layered perovskite Sr2MoO4 (I4/mmm) | DFT-r2SCAN | energy above the convex hull: 0.0 meV atom⁻¹ | cohesive energy per atom: 5.69 eV per atom | DOS at EF: 0.14 per eV per atom | band value of the electronic specific heat coefficient: 2.24 mJ/(mol K²) | mass density: 5.61 g/cm3 [expt.: Sommerfeld coefficient 11.97 mJ/(mol K²) (below 10 K, by heat-pulse calorimetry, on a polycrystal)]
Co2Ga2Sn (P-3m1) | DFT-r2SCAN | energy above the convex hull: 126 meV atom⁻¹ | cohesive energy per atom: 3.70 eV per atom | DOS at EF: 0.55 per eV per atom | band value of the electronic specific heat coefficient: 6.50 mJ/(mol K²) | mass density: 8.39 g/cm3 | ΔEf with SOC: -0.025 eV per atom
Ti4CuInC2 (P-6m2) | DFT-r2SCAN | energy above the convex hull: 90 meV atom⁻¹ | cohesive energy per atom: 5.65 eV per atom | DOS at EF: 0.50 per eV per atom | band value of the electronic specific heat coefficient: 9.44 mJ/(mol K²) | mass density: 5.85 g/cm3
Na2RaSn (Pmmn) | DFT-r2SCAN | energy above the convex hull: 0.0 meV atom⁻¹ | cohesive energy per atom: 2.10 eV per atom | DOS at EF: 0.03 per eV per atom | band value of the electronic specific heat coefficient: 0.24 mJ/(mol K²) | mass density: 4.30 g/cm3 | ΔEf with SOC: -0.387 eV per atom
Au2ZrSn (P4/mmm) | DFT-r2SCAN | energy above the convex hull: 92 meV atom⁻¹ | cohesive energy per atom: 4.36 eV per atom | DOS at EF: 0.56 per eV per atom | band value of the electronic specific heat coefficient: 5.28 mJ/(mol K²) | mass density: 12.73 g/cm3 | ΔEf with SOC: -0.421 eV per atom
VW2Ir9 (P4/mmm) | DFT-r2SCAN | energy above the convex hull: 45 meV atom⁻¹ | cohesive energy per atom: 7.44 eV per atom | DOS at EF: 0.55 per eV per atom | band value of the electronic specific heat coefficient: 15.5 mJ/(mol K²) | mass density: 20.78 g/cm3 | ΔEf with SOC: -0.378 eV per atom
Sr2ScPt4Sn3 (P-4m2) | DFT-r2SCAN | energy above the convex hull: 46 meV atom⁻¹ | cohesive energy per atom: 4.95 eV per atom | DOS at EF: 0.50 per eV per atom | band value of the electronic specific heat coefficient: 11.9 mJ/(mol K²) | mass density: 9.76 g/cm3 | ΔEf with SOC: -0.911 eV per atom
MgMo2Rh3 (P4/mmm) | DFT-r2SCAN | energy above the convex hull: 38 meV atom⁻¹ | cohesive energy per atom: 5.15 eV per atom | DOS at EF: 0.60 per eV per atom | band value of the electronic specific heat coefficient: 8.46 mJ/(mol K²) | mass density: 9.94 g/cm3
GaSi64 (P-43m) | DFT-r2SCAN | energy above the convex hull: 48 meV atom⁻¹ | cohesive energy per atom: 4.59 eV per atom | DOS at EF: 0.11 per eV per atom | band value of the electronic specific heat coefficient: 16.9 mJ/(mol K²) | mass density: 2.38 g/cm3
CaLaPd2P2 (P-3m1) | DFT-r2SCAN | energy above the convex hull: 0.0 meV atom⁻¹ | cohesive energy per atom: 4.80 eV per atom | DOS at EF: 0.22 per eV per atom | band value of the electronic specific heat coefficient: 3.12 mJ/(mol K²) | mass density: 6.14 g/cm3
Sc11Mg9Pd4 (Cmmm) | DFT-r2SCAN | energy above the convex hull: 2 meV atom⁻¹ | cohesive energy per atom: 3.53 eV per atom | DOS at EF: 0.91 per eV per atom | band value of the electronic specific heat coefficient: 51.6 mJ/(mol K²) | mass density: 3.66 g/cm3
Mg6IrIn2 (Immm) | DFT-r2SCAN | energy above the convex hull: 109 meV atom⁻¹ | cohesive energy per atom: 2.60 eV per atom | DOS at EF: 0.37 per eV per atom | band value of the electronic specific heat coefficient: 7.92 mJ/(mol K²) | mass density: 4.89 g/cm3 | ΔEf with SOC: -0.129 eV per atom